the KErS₂(10-14) [R-3m]/AlP(110) [F-43m] interface was studied in r2SCAN+rVV10, where its work of separation equals 0.83 J/m², its shortest distance across equals 2.34 Å and its interface dipole equals -1.63 eV.
Within r2SCAN + SOC, Ba₂ScF₈ (C2/m) is found to have a magnetic anisotropy constant of 0.023 MJ/m³, a magnetic anisotropy energy of 0.012 meV per magnetic atom and a spin magnetisation of 0.07 T.
F on S's site in orthorhombic GeS2 (Fdd2) (site 16b at 0.09 0.27 0.41) was studied in DD-RSH-CAM, where its transition level above valence band (+1/0) equals 2.34 eV, its transition level below conduction band (+1/0) equals 2.04 eV, its transition level above valence band (0/-1) equals 2.85 eV and its transition level below conduction band (0/-1) equals 1.52 eV.
hexagonal WO₃ (P6/mmm) (shear strain of +2.25% between the [1-100] and [0001] directions) was studied in GW (G0W0@PBEsol), where its theoretical band gap equals 1.34 eV. As measured, WO3 (hexagonal, P6/mmm) has an optical gap of 3.17 eV (nanostructure, hydrothermal nanosheet film grown with 20% ethanol, UV-Vis Tauc plot).
Within r2SCAN + SOC, Mg₄B₆O₁₃ (I-43m) is found to have a valence spin splitting of 0.00 meV and a conduction spin splitting of 0.00 meV.
Li₂YPuF₈ (I-4) was studied in r2SCAN meta-GGA, where its theoretical band gap equals 1.01 eV.
Bi₂InTe₂Se₂Cl (Cm) was studied in DFT (PBEsol), where its mean distance from Se to its 3 nearest neighbours equals 2.793 Å and its mean distance from Te to its 3 nearest neighbours equals 2.982 Å.
Within r2SCAN meta-GGA, CaRhIr (Imma) is found to have a field gradient Vzz (Ca) of -0.32 ×10²¹ V/m², a field gradient's asymmetry (Ca) of 0.02, a quadrupole coupling size (Ca) of 0.314 MHz and a highest NQR line (Ca) of 0.067 MHz.
ScNi₂Pt (P4/mmm) was studied in r2SCAN meta-GGA (remark: metallic, and in good metals electrons carry most of the heat), where its bulk over shear modulus equals 1.98, its longitudinal sound speed equals 5.25 km/s, its transverse sound speed equals 2.88 km/s, its mean sound speed equals 3.21 km/s, its Debye temperature equals 401 K and its minimum lattice thermal conductivity equals 1.1 W/(m K).
ordered ZnGe₀.₅Si₀.₅As₂ (I-42m) (calculated at 600 K) was studied in r2SCAN meta-GGA, where its lattice thermal conductivity equals 10 W/(m K), its isotopically pure lattice thermal conductivity equals 10 W/(m K), its lattice thermal conductivity in 100 nm grains equals 5.2 W/(m K), its lattice thermal diffusivity equals 5.5 mm²/s, its isochoric heat capacity equals 1.85 MJ/(m³ K) and its heat capacity weighted anharmonic linewidth percent of frequency equals 1.5.
Al4P3As (P-4m2) (+1% biaxial strain in the (001) plane) was studied in rSCAN, where its energy relative to the unstrained cell equals 1.720 meV/atom and its mean in-plane stress, positive in tension equals 1.311 GPa.
Within r2SCAN meta-GGA, the (301) surface of β-Ta (P42/mnm) is found to have a work function of 3.86 eV. In the lab, Ta (Im-3m) shows a work function of 4.25 eV (value recommended in a review of measurements).